{"formula": "TbBi2O4Cl", "sg": "P4/mmm", "xc": "HSE06", "remark": "4f levels left out", "theoretical minimum vertical gap between the valence and conduction bands [eV]": 2.76, "theoretical band gap with SOC [eV]": 2.23, "theoretical minimum vertical band gap in the presence of SOC [eV]": 2.62}
{"formula": "Cs2NpSe2Br2", "sg": "I4/mmm", "xc": "HSE06", "theoretical minimum vertical gap between the valence and conduction bands [eV]": 1.24}
{"formula": "ErTaO4", "sg": "P2/c", "xc": "r2SCAN", "position of the strongest Raman peak [cm^-1]": 820, "percent of the area under the Raman spectrum due to the strongest band": 31, "scattering efficiency of the strongest Raman line [×10⁻⁹ per cm per sr]": 230, "spectrally integrated Raman efficiency (all bands) [×10⁻⁹ per cm per sr]": 730, "orientationally averaged clamped-ion permittivity": 4.33}
{"formula": "Li4AgCu3F12", "sg": "Im-3", "xc": "r2SCAN+U", "minimum copper–fluorine bond distance d_min [Å]": 1.87, "minimum lithium–fluorine bond distance d_min [Å]": 1.98, "minimum silver–fluorine bond distance d_min [Å]": 2.64}
{"formula": "Tl3Mg2CdF9", "sg": "P-3m1", "xc": "HSE06", "theoretical energy gap [eV]": 5.05}
{"formula": "AlTiW2O8", "sg": "P-1", "xc": "r2SCAN+U", "total magnetic moment per atom [Bohr magnetons per atom]": 0.00}
{"formula": "LaPt3Au9", "sg": "C2/m", "xc": "r2SCAN", "D(E_F) with spin-orbit interaction [per eV per atom]": 0.26}
{"formula": "ScZrAu", "sg": "Pnma", "xc": "r2SCAN", "D(E_F) with spin-orbit interaction [per eV per atom]": 0.39}
{"formula": "BaNiBiO6", "sg": "P312", "case": "with the lattice vectors of BaPtBiO6", "xc": "WC", "average DOS within approximately ±0.2 eV of the Fermi level [states/eV per atom]": 0.906, "spin polarisation in the vicinity of the Fermi level [%]": -84.76, "highest spin moment of any atom [Bohr magnetons]": 0.260}
{"formula": "SbTe2", "sg": "P-3m1", "xc": "r2SCAN+rVV10", "dip position in the reflection spectrum [nm]": 740, "R_min at the reflectivity dip [%]": 25}
{"formula": "CsSr2Br5", "sg": "Immm", "xc": "r2SCAN+rVV10", "energy offset between the first and second valence bands [eV]": 0.12}
{"formula": "VPd2Cu", "sg": "I4/mmm", "xc": "PBEsol", "theoretical energy gap [eV]": 0.00}
{"formula": "BaGa2PaBr8", "sg": "P2/m", "xc": "r2SCAN+rVV10", "enthalpy of formation [eV per atom]": -1.44}
{"formula": "CsAlO2", "sg": "Fd-3m", "case": "(111) surface", "xc": "HSE06, as a correction to r2SCAN+rVV10", "remark": "from the mean of two faces 1.7 eV apart; about 0.7 eV less on a face of like energy", "surface ionization energy I from DFT-HSE06 [eV]": 5.32, "EA (HSE06, most stable surface) [eV]": -0.90}
{"formula": "beta-TaRu", "xc": "r2SCAN", "real part of the dielectric function at 633 nm": 8.8, "imaginary part of the dielectric function at 633 nm": 13}
{"formula": "Al3Ag on amorphous HfSiO4", "xc": "r2SCAN", "remark": "a learned potential made the glass", "separated-electrode WF [eV]": 4.170, "unrelaxed work of separation [J/m²]": 1.104}
{"formula": "theta-CuAl2", "xc": "vdW-DF2", "K_0 [GPa]": 75, "observed": "bulk modulus 113.4 GPa (4.2 K, ultrasonic pulse-echo)"}
{"formula": "wurtzite AlN", "sg": "P63mc", "xc": "PBEsol", "a-axis length [Å]": 3.114, "c-axis lattice parameter [Å]": 4.984, "observed": "a = 3.111 Å (wurtzite)"}
{"formula": "SrZn2P2", "sg": "P-3m1", "case": "electrons", "xc": "HSE06 + spin-orbit coupling", "S at carrier concentration 1e+18 cm⁻³ and T = 900 K [uV/K]": -674, "S at carrier concentration 1e+19 cm⁻³ and T = 900 K [uV/K]": -476, "S at carrier concentration 1e+20 cm⁻³ and T = 900 K [uV/K]": -282, "S at carrier concentration 1e+21 cm⁻³ and T = 900 K [uV/K]": -116}
{"formula": "CsBe2AcF8", "sg": "R-3", "xc": "r2SCAN", "m* of holes parallel to the (001) plane [m_e]": 7.5, "hole effective mass along the c axis [m_e]": 10}
{"formula": "GaAl4N5", "sg": "I-4", "case": "pressure: 2.5 GPa", "xc": "r2SCAN", "minimum optical phonon frequency ω_min at the Γ point (imaginary modes negative) [cm^-1]": 255.2, "orientation-averaged phonon thermal conductivity at 300 K [W/(m K)]": 110.5, "300 K lattice thermal conductivity (LTC) transverse to the c axis [W/(m K)]": 113.9, "κ_L,c(300 K) [W/(m K)]": 103.8, "mean κ_lat of the monoisotopic crystal at T = 300 K [W/(m K)]": 114.6}
{"formula": "CdHgZn8Se6Te4", "sg": "C2", "xc": "r2SCANh", "theoretical energy gap [eV]": 1.51}
{"formula": "Fr2AgGa3F12", "sg": "R-3m", "xc": "r2SCAN", "average partial charge on francium by Bader partitioning [e]": 0.96, "average partial charge on silver by Bader partitioning [e]": 0.81, "average partial charge on gallium by Bader partitioning [e]": 2.21, "average partial charge on fluorine by Bader partitioning [e]": -0.78}
{"formula": "Li2Hf6CON6", "sg": "Fm-3m", "xc": "r2SCAN", "K_0 [GPa]": 244}
{"formula": "Cs3Ce2PuTe6", "sg": "C2/m", "xc": "r2SCAN+rVV10", "n(Cs 5p) per atom summed over filled states": 6.0, "band center ε_5p − E_VBM of occupied Cs states [eV]": -9.14, "n(Ce 5d) per atom summed over filled states": 1.7, "n(Ce 4f) per atom summed over filled states": 1.2, "band center ε_4f − E_VBM of occupied Ce states [eV]": -0.15, "n(Pu 6d) per atom summed over filled states": 2.0}
{"formula": "MnCoCuZn", "sg": "F-43m", "xc": "r2SCAN", "shear modulus of elasticity [GPa]": 66.7, "tensile modulus [GPa]": 173, "Poisson's ratio (μ)": 0.30, "mass density [g cm⁻³]": 8.19, "B [GPa]": 141, "universal anisotropy index (5G_V/G_R + K_V/K_R − 6)": 3.3}
{"formula": "orthorhombic lanthanum yttrium oxide (100)/rhombohedral KErS2(10-14) junction", "xc": "r2SCAN+rVV10", "work of separation (WoS) [J/m²]": 1.00, "shortest film–substrate distance [Å]": 2.13, "dipole potential step across the interface [eV]": -0.127}
{"formula": "2H-SnS2", "sg": "P-3m1", "case": "Sn on S's site", "xc": "r2SCAN+rVV10 with HSE06 band edges", "remark": "further charges may be stable", "E_ZPL (hole capture, initial charge +2) [eV]": 1.19, "average phonon energy ⟨ħω⟩ for hole trapping at a defect of charge +2 [meV]": 24}
{"formula": "RuSbS", "sg": "P21/c", "case": "at 300 K", "xc": "r2SCAN", "frequency at which the normalised accumulated lattice thermal conductivity reaches 50% [cm^-1]": 66, "frequency at which the normalised accumulated lattice thermal conductivity reaches 90% [cm^-1]": 129}
{"formula": "LaCu3O6", "sg": "P31m", "xc": "r2SCAN", "mass density [g cm⁻³]": 5.93, "signed distance to the hull of all other phases (positive above) [meV atom⁻¹]": 38, "E_coh per atom [eV per atom]": 4.68}
{"formula": "(1 0 0) MgRuGa surface", "sg": "Amm2", "case": "6.3 Å slab", "xc": "mBEEF", "average DOS within approximately ±0.2 eV of the Fermi level [states/eV per atom]": 0.689}
{"formula": "LaRhSi", "sg": "P213", "xc": "r2SCAN", "remark": "metallic, and in good metals electrons carry most of the heat", "κ_e (Wiedemann–Franz, 300 K) [W/(m K)]": 10, "K/G": 5.54, "v_l [km/s]": 4.38, "transverse speed of sound [km/s]": 1.67, "average sound speed v_avg [km/s]": 1.90, "Debye temperature [K]": 202, "κ_min [W/(m K)]": 0.55}